First-principles data

r²SCAN+SOC predicts that tetragonal ordered CdTe0.5Se0.5 [P-4m2, #115] (remark: The undoped crystal's own electrons and holes change the coefficient by 10 μV/K or more up to 10¹⁸ per cm³ at 900 K, and the second set's often at heavier doping and lower temperature too. Those values hang on the gap, and on giving electrons and holes the same relaxation time. r2SCAN usually makes a gap too narrow. HSE06 gives these bands a gap of 1.11 eV) has an electrical conductivity per relaxation time σ/τ of the undoped material at 600 K of 0.0019 ×10¹⁸ per Ω m s and an electrical conductivity per relaxation time σ/τ of the undoped material at 900 K of 0.042 ×10¹⁸ per Ω m s.
r²SCAN+U and r²SCAN predicts that tetragonal SrYCoO4 [I4mm, #107] has a dominant Raman mode frequency of 356 cm^-1, a percentage of the total Raman spectral area in the strongest line of 51, an absolute Raman scattering efficiency of the strongest line of 4800 ×10⁻⁹ per cm per sr, a total Raman efficiency S_tot of 9400 ×10⁻⁹ per cm per sr and a directionally averaged high-frequency permittivity of 5.28.
HSE06 predicts that NaCl-type cadmium(II) selenide (2 GPa) has an atomic volume of 22 A^3/atom. Experimentally, CdSe (P63mc) at ambient pressure has a volume of 28.05 Å³/atom (diffraction).
r²SCAN predicts that cubic RhPdCuZn [F-43m, #216] has an atomic volume of 13 A^3/atom.
r²SCAN+rVV10 gives monoclinic AlSi2Te6 [C2/c, #15] a Si–Te nearest-neighbor distance of 2.50 Å and an Al–Te nearest-neighbor distance of 2.74 Å.
HSE06 gives Si2ON2 [Cmc21] a magnetic moment of 0.0 μB/atom.
r²SCAN+U gives ferrobustamite (Ca5FeSi6O18) (T/K = 300) a cubic anharmonic force as a percentage of the harmonic force at classical thermal displacements of 14, a Γ_4ph as a percentage of Γ_total for heat-carrying phonons of 11 and a percentage of κ_lat carried by phonon coherences of 21.
r²SCAN predicts that tetragonal LiHfON [I4_1md, #109] has a Debye-averaged speed of sound of 3.84 km/s, a maximum speed of sound in any direction of 6.96 km/s, a lowest elastic wave velocity along any direction of 2.69 km/s, a characteristic acoustic impedance of the polycrystalline material of 49.1 MRayl and a minimum lattice thermal conductivity at 300 K (Cahill model) of 1.23 W m-1 K-1.